DFT results

DFT-HSE06 run on VO2(B) (space group C2/m) finished: theoretical bandgap = 0.79 eV [experiment: band gap 0.6 eV (give or take 0.1, in a phase that strain holds, at an unstated temperature, by infrared spectroscopy and ellipsometry, on a twinned crystal)]
r2SCAN + SOC run on AgAlGeSe4 (space group I-4), electrons finished: thermoelectric power at 300 K and a carrier density of 1e+18 cm⁻³ = -445 uV/K, thermoelectric power at 300 K and a carrier density of 1e+19 cm⁻³ = -254 uV/K, thermoelectric power at 300 K and a carrier density of 1e+20 cm⁻³ = -102 uV/K, thermoelectric power at 300 K and a carrier density of 1e+21 cm⁻³ = -48 uV/K
DFT-r2SCAN run on Mg5IrAg4 (space group P4/mmm) finished: ε′(633 nm) = -12, imaginary part of the dielectric function at 633 nm = 15
DFT-HSE06 run on ZrHfO4 (space group Pc, monoclinic), (Sc(Hf)–F(O)) defect complex, alloy with ordered site occupancy (remark: shallow levels aren't counted) finished: maximum stable charge = 1 e, lowest stable q = -2 e
DFT-r2SCAN run on AuSrO2 (space group Pmma, orthorhombic) finished: reflectivity at 450 nm = 35 %, reflectivity at 550 nm = 39 %, reflectivity at 633 nm = 42 %, reflectivity at 650 nm = 42 %
r2SCAN + SOC run on CoIr2Si (space group Cmcm, orthorhombic) finished: spin magnetization = 0.52 T
Boltzmann equation in r2SCAN+rVV10, with S's mass set to 79 run on ZnMg3S4 (space group Pmn2_1, orthorhombic), temperature: 300, mass of: S, mass: 79.0 finished: r2SCAN Boltzmann-transport lattice thermal conductivity κ_lat at 300 K, averaged over x, y and z, with the mass of one element artificially changed = 16.13 W/m·K, maximum directional κL at 300 K from the r2SCAN phonon Boltzmann transport equation with one element's mass modified = 16.89 W/m·K, lowest directional κL at 300 K (r2SCAN, phonon BTE, mass of one element altered) = 15.48 W/m·K, ratio of κph along the most conductive direction to that along the least conductive at 300 K with one element assigned a different mass (Boltzmann transport, r²SCAN meta-GGA) = 1.09, r2SCAN BTE isotope-pure κph at T = 300 K, averaged over directions, with one element assigned a different mass = 16.81 W/m·K, r²SCAN BTE mode-averaged phonon linewidth normalized by frequency at 300 K with mass substitution on one element = 0.71 %
PET-OMat-S (machine-learned potential) run on ZnAgCa2 (space group P4/mmm, tetragonal) finished: Voigt–Reuss–Hill shear modulus = 18.33 GPa, VRH-averaged elastic modulus E = 46.41 GPa, elastic stiffness c11 = 59.20 GPa, elastic stiffness c12 = 16.57 GPa, elastic stiffness c13 = 23.43 GPa, elastic stiffness c33 = 51.85 GPa
r2SCAN+rVV10 run on C2/m Ni3Sn4(100) on a Cmc2_1 Si2N2O(110) substrate (remark: this method failed a lab check: work of separation) finished: W_sep = 1.69 J/m²
r2SCAN+rVV10 run on Sn4SeS3 (space group Pm, monoclinic) finished: NN Sn–S separation = 2.62 angstrom, NN Sn–Se separation = 2.75 angstrom
DFT-HSE06 run on Al5Co2Ta (space group I4/mmm, tetragonal) finished: bulk elastic modulus = 162 GPa
DFT-HSE06 run on TiZrHf6N2 (space group Fm-3m, cubic) finished: bulk elastic modulus = 150 GPa
r2SCAN+D3(BJ) run on Hf2TiS6 (space group P-3m1), +1% biaxial strain in the (0001) plane finished: average volume per atom = 21.6 Å³ per atom
DFT-r2SCAN run on GeO glass (atomic ratio Ge:O = 33.3:66.7), Va(O) center, site-averaged, EF − E_VBM = 0, O2 molecules as the reservoir (remark: the same calculation in HSE06 failed its lab check; a learned potential made the glass) finished: formation energy of the +2 charge state = -0.36 eV, formation energy of the +1 charge state = 1.59 eV, formation energy of the 0 charge state = 2.98 eV, formation energy of the -1 charge state = 7.25 eV, formation energy of the -2 charge state = 11.15 eV
DFT-r2SCAN run on AlCoNb6 (space group Pm-3, cubic) finished: bulk elastic modulus = 177 GPa
DFT-r2SCAN run on 2H-AlAuO2 (space group P6_3/mmc, hexagonal) (remark: without LO-TO splitting) finished: ω_max(Γ) = 797 1/cm
r2SCAN+rVV10 run on P6_3/mmc C(0001) on a Fm-3m KH(100) substrate (remark: this method failed a lab check: work of separation) finished: W_sep = 0.228 J/m²
DFT-r2SCAN run on TiIn2CaO6 (space group Ibca, orthorhombic) finished: net magnetic moment μ = 0.00 μB per atom
r2SCAN+U run on Pu2Ce3O9 (space group I-4m2, tetragonal) finished: NN Pu–O separation = 2.22 angstrom, NN Ce–O separation = 2.31 angstrom
DFT-PBEsol run on MnBeTe2 (space group I-42d, tetragonal) (remark: not the ground state) finished: net magnetic moment μ = 1.25 μB per atom
DFT-HSE06 run on CaNF (space group C2/m) finished: largest absolute integrated magnetization in any N atomic sphere = 0.34 Bohr magnetons
DFT-r2SCAN run on In3Ir2Ca2 (space group C2/m, monoclinic) finished: single-crystal elastic constant C44 = 71.3 GPa, single-crystal elastic constant C55 = 36.9 GPa, single-crystal elastic constant C66 = 28.4 GPa, single-crystal elastic constant C15 = 1.7 GPa, single-crystal elastic constant C25 = 11.9 GPa, single-crystal elastic constant C35 = 20.1 GPa
HSE06+D3 run on BSF (space group P2_1/m, monoclinic) finished: minimum optical phonon frequency ω_min at the Γ point (imaginary modes negative) = 68.80 1/cm
r2SCAN+rVV10 run on Ge–As–Te glass (25 at.% Ge, 24 at.% As and 51 at.% Te) (remark: a learned potential made the glass) finished: high-frequency relative permittivity (ε∞) = 16.9, static relative permittivity = 28.7
r2SCAN+rVV10 run on InCdCsCl6 (space group P312, trigonal) finished: NN In–Cl separation = 2.53 angstrom, NN Cd–Cl separation = 2.63 angstrom, NN Cs–Cl separation = 3.43 angstrom
DFT-r2SCAN run on PbRb2P2O7 (space group C2/c, monoclinic) finished: E_above_hull = 8 meV per atom, energy of cohesion = 4.89 eV/atom, density = 4.65 g cm⁻³, formation energy per atom including spin-orbit coupling = -2.281 eV/atom
DFT-r2SCAN run on PtRbO6I (space group P312, trigonal) finished: minimum optical phonon frequency ω_min at the Γ point (imaginary modes negative) = 68.95 1/cm, one-third of the trace of the high-frequency dielectric tensor = 3.701, direction-averaged n(0) = 1.924, Δn (ne − no) = -0.523
DFT-HSE06 run on SiAlLaOx glass (Si:Al:La = 54:41:5) (remark: a learned potential made the glass) finished: theoretical gap with tail states = 5.715 eV
r2SCAN + SOC run on C10H8AgClN2 (space group C2/c, monoclinic) finished: intrinsic σ/τ along the most conductive axis at 900 K = 0.0023 ×10¹⁸ per Ω m s, second-highest principal conductivity over scattering time at 900 K without doping = 6.6e-05 ×10¹⁸ per Ω m s, undoped conductivity-to-relaxation-time ratio in the third most conductive principal direction at 900 K = 2.6e-05 ×10¹⁸ per Ω m s
r2SCAN+rVV10 run on PbAt2 (space group P6_3mc, hexagonal), uniaxial [11-20] strain of +2.4%, laterally clamped finished: average nearest-neighbor distance = 3.319 angstrom, minimum first-shell coordination distance d_min of Pb = 3.319 angstrom, maximum distance from Pb to its first-shell neighbors = 3.327 angstrom
DFT-r2SCAN run on SnAg2SrS4 (space group I222, orthorhombic) finished: average Bader volume of Ag = 21.3 Å^3, average Bader volume of Sr = 20.2 Å^3, average Bader volume of Sn = 17.1 Å^3, average Bader volume of S = 28.1 Å^3
r2SCAN+U run on TlUP2O8 (space group P-3m1, trigonal) finished: E_above_hull = 15 meV per atom, density = 4.99 g cm⁻³